Calculated properties

We ran r2SCAN meta-GGA on monoclinic LaNi₂B₂ [C2/c, monoclinic] and found that its absorption of a small sphere in water (400 to 700 nm) is 17 μm²/μm³ and its absorption of a small sphere in water (700 to 1350 nm) is 6.1 μm²/μm³.
We ran r2SCAN meta-GGA on orthorhombic Sc₅MnIr₆ [Immm, orthorhombic] and found that its states at the Fermi level is 0.23 per eV per atom.
We ran r2SCAN+rVV10 on Zn2SnO4 [I-42d] and found that its net moment is 0.00 μB/atom.
We ran HSE06 hybrid DFT on Hf on Y's site in orthorhombic YF3 [Pnma] and found that its zero phonon line (hole capture at charge 0) is 7.92 eV, its relaxation energy (hole capture at charge 0) is 1.73 eV, its mean phonon energy (hole capture at charge 0) is 50 meV, its lower bound on the Huang Rhys factor (hole capture at charge 0) is 34.6, its classical barrier to nonradiative capture (hole capture at charge 0) is 5.52 eV and its emission peak if radiative (hole capture at charge 0) is 6.19 eV.
We ran r2SCAN meta-GGA on RbKS5 [Cm] (remark: without LO-TO splitting) and found that its top optical phonon is 496 cm-1.
When Ga4CO4 [Cmc21] is calculated with SevenNet-l3i5 (machine-learned potential) (remark: without LO-TO splitting), the top optical phonon is 693 cm-1.
When LaAg2Si2 [Fmmm] is calculated with r2SCAN+SOC, the volume is 19.8 Å³/atom. In experiments on LaAg2Si2 (I4/mmm), the volume is 19.63 Å³/atom (diffraction).
We ran r2SCAN+rVV10 on orthorhombic Ca₂LaRu [Cmcm, orthorhombic] and found that its layer thickness between outermost nuclei is 3.99 Å, its layer spacing in the crystal is 6.46 Å and its shortest contact between layers is 4.10 Å.